{"formula": "ScCoGa5", "sg": "P4/mmm", "xc": "r2SCAN meta-GGA", "mean atomic volume [Å^3/atom]": 15.8}
{"formula": "AsSeCl", "sg": "P3m1", "case": "+1.5% biaxial strain in the (0001) plane", "xc": "rVV10", "minimum optical phonon frequency ω_min at the Γ point (imaginary modes negative) [1/cm]": 90.92}
{"formula": "SrPtSn3(112) surface", "sg": "I4mm", "xc": "r2SCAN meta-GGA", "specific surface energy [J/m^2]": 0.61}
{"formula": "AlSnSbO6", "sg": "P-31c", "case": "Si_Al", "xc": "r²SCAN with HSE06 band edges", "remark": "further charges may be stable", "(+/0) level relative to the valence band maximum [eV]": 3.53, "donor ionization energy (+/0) [eV]": 0.03}
{"formula": "Ca2BeGe2O7", "sg": "P-42_1m", "xc": "r2SCAN meta-GGA", "distance to the convex hull [meV atom⁻¹]": 0.0, "cohesive energy of the solid [eV atom⁻¹]": 5.58, "calculated density [g/cc]": 3.91}
{"formula": "ZnAlAsSe", "sg": "R3m", "case": "neutral Zn vacancy, Zn-rich", "xc": "r2SCAN meta-GGA", "formation energy before relaxation [eV]": 3.38}
{"formula": "Pt8GaAl2", "sg": "Immm", "xc": "r2SCAN meta-GGA", "unscreened Drude ħω_p [eV]": 4.38, "lowest of the three principal unscreened plasma energies [eV]": 4.00, "lowest plasmon energy [eV]": 18.56, "LSPR quality factor −ε′/ε″ (λ = 633 nm)": 0.16, "solar-weighted absorptance of an optically thick sample [%]": 36, "luminous transmittance of a 10 nm thick film [%]": 19}
{"formula": "Hg2GeSiAs4", "sg": "I-4", "case": "Ge on Si's site, in the growth that favours it most", "xc": "r²SCAN+rVV10 with HSE06 band edges", "E_form (EF at midgap) [eV]": 0.07}
{"formula": "IrNi", "sg": "P4/mmm", "xc": "r²SCAN+rVV10", "mean atomic volume [Å^3/atom]": 12.3}
{"formula": "Li3PO4 (trilithium phosphate)", "sg": "P-43n", "case": "(110) slab", "xc": "r2SCAN meta-GGA", "remark": "may be polar", "specific surface energy [J/m^2]": 1.25}
{"formula": "Sc3Au2Zn", "sg": "P4/mmm", "xc": "r2SCAN meta-GGA", "Fermi-level DOS projected onto Sc 3d orbitals (per eV per Sc atom)": 0.84, "Fermi-level DOS projected onto Au 5d orbitals (per eV per Au atom)": 0.090, "Fermi-level DOS projected onto Zn 3d orbitals (per eV per Zn atom)": 0.015}
{"formula": "Ge2SeS", "sg": "R-3m", "xc": "HSE06 hybrid DFT", "calculated Eg^dir [eV]": 0.13, "calculated density [g/cc]": 5.09, "measured": "Ge2SeS (alloy, Pnma): smallest direct gap 1.38 eV (polarised absorption and photoreflectance)"}